First-principles data

Within r²SCAN, Hf2V3Ge [No. 194] is found to have an ε′(633 nm) of 0.86 and an optical dielectric constant (imaginary part, 633 nm) of 22.
Within r²SCAN+rVV10 with HSE06 band edges, the orthorhombic Ta3S2(010)/hexagonal AlN(11-20) contact (remark: this method failed a lab check: a barrier's change between two metals on one substrate) is found to have an electron injection barrier of 3.92 eV and a hole injection barrier of 1.73 eV.
bismuth oxytelluride(1 0 1) [No. 139] (a half layer of Te termination above O) was studied in r²SCAN, where its surface energy per unit area equals 0.51 J/m².
glassy Si-Sr-O-N (cation ratio Si:Sr = 95:5, N/(N+O) = 0.48) was studied in r²SCAN+rVV10 (remark: a learned potential made the glass), where its mean Born effective charge of nitrogen equals -2.20 e, its mean Born effective charge of oxygen equals -1.85 e, its mean Born effective charge of silicon equals 3.20 e and its mean Born effective charge of strontium equals 2.51 e.
Within r²SCAN+U+rVV10, MnOAt2 [No. 12] is found to have an absolute local spin moment on Mn including SOC of 3.24 μ_B and a total spin mag. moment incl. SO coupling of 4.07 μB per formula unit.
PZT 50/50 [No. 6] was studied in r²SCAN, where its ε(0) equals 40.6. In experiments on PbZr0.5Ti0.5O3 (alloy, P4mm), the static permittivity is 641 (298 K, capacitance bridge).
Ag2CuS2 [Immm] was studied in r²SCAN, where its EFG tensor eigenvalue V_zz for Ag equals -11.1 ×10²¹ V/m², its silver electric field gradient (EFG) asymmetry parameter equals 0.83, its EFG tensor eigenvalue V_zz for Cu equals 1.90 ×10²¹ V/m², its copper electric field gradient (EFG) asymmetry parameter equals 0.39, its Cu quadrupolar coupling constant C_Q (absolute value) equals 10.1 MHz and its highest zero-field quadrupole resonance frequency of the Cu nuclei equals 5.17 MHz.
Within r²SCAN+rVV10 and HSE06, C2H3MnN9O [No. 14] is found to have a high-frequency dielectric constant of 3.00, an ionic dielectric constant of 1.79, a RI of 1.73, a Δn of 0.285, a reflectance R (hν < E_g) of 0.072 and an electronic polarisability of 14.9 Å³ per formula unit.
Within HSE06, Bi substituting for Ge in Ag2HgGeSSe3 [Cm] (1 in 4) (remark: doubtful: it includes the strain energy of another functional's geometry) is found to have a ΔE_sub of 1.34 eV.
ScZrIn6 [No. 123] was studied in PET-MAD-S 1.6 (machine-learned potential) (remark: without LO-TO splitting), where its highest Γ-point phonon frequency equals 178 cm-1.
Within r²SCAN, LaIrPdSn2 [No. 129] is found to have a Pd quadrupolar coupling constant C_Q (absolute value) of 68.3 MHz and a highest zero-field quadrupole resonance frequency of the Pd nuclei of 20.5 MHz.
V2MoB4 [No. 71] was studied in r²SCAN, where its EFG tensor eigenvalue V_zz for V equals -0.94 ×10²¹ V/m², its vanadium electric field gradient (EFG) asymmetry parameter equals 0.08, its V quadrupolar coupling constant C_Q (absolute value) equals 1.19 MHz, its highest zero-field quadrupole resonance frequency of the V nuclei equals 0.254 MHz, its EFG tensor eigenvalue V_zz for Mo equals 4.60 ×10²¹ V/m² and its molybdenum electric field gradient (EFG) asymmetry parameter equals 0.50.
Within HSE06, a neutral palladium vacancy (next to 10 Au and 2 Pd) in Pd3Au7 [No. 12] (calculated in a cell of 30 atoms) is found to have an electronic density of states near the Fermi level (within about 0.4 eV) of 0.252 states/eV per atom.
Within r²SCAN, Sc4AlSnN [No. 63] is found to have a Drude plasma frequency of 0.84 eV, a root-mean-square Fermi velocity of 2.76 ×10⁵ m/s, an interconnect figure of merit ρλ of 204 ×10⁻¹⁶ Ω m², a min. plasma freq. of 0.70 eV, a maximum plasma frequency of 1.04 eV and a resistivity × MFP along the best axis of 135 ×10⁻¹⁶ Ω m².
Within HSE06, Cd3Zn2SeTe4 [No. 160] is found to have a calculated minimum direct band gap of 1.357 eV.
the cubic ZnS(110)/cubic Tm2O3(110) interface was studied in r²SCAN+rVV10, where its ideal work of separation equals 1.51 J/m², its minimum interfacial distance equals 1.95 Å and its interface dipole potential step ΔV equals 2.56 eV.
Within r²SCAN, Y3Al2 [No. 127] is found to have an absorptive part of the interband relative permittivity at 3 eV of 8.8 and an absorptive part of the interband relative permittivity at 5 eV of 8.2.
Within HSEsol, Nb4Ir4Ga2BiSb [I-4] is found to have an effective mass of electrons of 0.27 m0.
Co2FeAl [Fm-3m] was studied in PBEsol, where its minimum optical phonon frequency ω_min at the Γ point (imaginary modes negative) equals 248.8 cm-1.
The (001) surface of AgCuPO4 [Pbca] (ending in Cu over 2 O, from the bulk band edges) was studied in HSE06, where its VBM depth below vacuum equals 7.68 eV.
the monoclinic TaSb2(20-1)/Ruddlesden-Popper Ba2ZrS4(001) contact was studied in r²SCAN+rVV10 with HSE06 band edges (remark: this method failed a lab check: a barrier's change between two metals on one substrate), where its electron injection barrier equals -0.05 eV and its hole injection barrier equals 1.42 eV.
Co3Al3Si [No. 166] was studied in r²SCAN (remark: metallic, and in good metals electrons carry most of the heat), where its ratio of bulk modulus to shear modulus equals 1.68, its longitudinal speed of sound equals 7.53 km s⁻¹, its shear wave velocity equals 4.34 km s⁻¹, its mean sound velocity v_m equals 4.82 km s⁻¹, its θ_Debye equals 620 K and its amorphous limit of the lattice thermal conductivity equals 1.7 W/m-K.
ScMg2 [No. 63] was studied in r²SCAN, where its maximum ρλ over the transport axes equals 15.7 ×10⁻¹⁶ Ω m² and its transport spin polarization P_t equals -19 %.
Within r²SCAN, Rb2Na2HgAs2 [No. 166] (remark: doubtful) is found to have a directionally averaged hole effective mass (harmonic mean) of 1.090 m0.
Within r²SCAN+SOC, electrons in Sr7Sn(BO3)6 [No. 148] is found to have an absolute Seebeck coefficient S(T = 900 K) at doping level N = 1e+18 cm⁻³ of -580 uV/K, an absolute Seebeck coefficient S(T = 900 K) at doping level N = 1e+19 cm⁻³ of -383 uV/K, an absolute Seebeck coefficient S(T = 900 K) at doping level N = 1e+20 cm⁻³ of -194 uV/K and an absolute Seebeck coefficient S(T = 900 K) at doping level N = 1e+21 cm⁻³ of -40 uV/K.
Within PET-OMAD-S+D3(BJ) (machine-learned potential), La8P8Se7S [No. 6] is found to have an isotropic shear modulus μ (Hill approximation) of 24.92 GPa, a Young's modulus (Voigt–Reuss–Hill average) of 64.76 GPa, a largest normal-mode wavenumber at the simulation cell's Brillouin-zone center of 406.1 cm-1, a formation energy referenced to the Pnma phases of LaPS and LaPSe of 5.245 meV/atom, a ν (Hill average) of 0.300 and a polycrystalline longitudinal elastic wave velocity v_l of 3.869 km s⁻¹.
Within r²SCAN, Co4HfNbSi4 [No. 65] is found to have a volume per atom of 12.8 Å³/atom.
Holes in Se2O5 [P21/c] was studied in HSE06+SOC, where its maximum power factor divided by relaxation time at 300 K equals 8.1 ×10¹⁰ W/(m K² s), its maximum power factor divided by relaxation time at 600 K equals 16 ×10¹⁰ W/(m K² s) and its maximum power factor divided by relaxation time at 900 K equals 20 ×10¹⁰ W/(m K² s).
BaAgZnO3 [No. 25] was studied in r²SCAN, where its crystallographic density D_x equals 6.69 g/cm³, its energy relative to the most stable decomposition products equals 29 meV/atom, its crystal binding energy relative to isolated atoms equals 4.08 eV atom⁻¹ and its N(E_F) equals 0.10 per eV per atom.
Within revM06, Ga3Al3P2Bi4 [No. 156] (remark: doubtful) is found to have a calculated minimum direct band gap of 0.162 eV.
Bi2V3(PO4)6 [P1] was studied in r²SCAN+U, where its volume per atom equals 12.8 Å³/atom.
Within r²SCAN+rVV10, Ag3Hg2In3Te8(1 1 0) [No. 81] (Ag2In2Te4 termination above AgHg2InTe4, from the bulk band edges) is found to have a VBM depth below vacuum of 5.10 eV.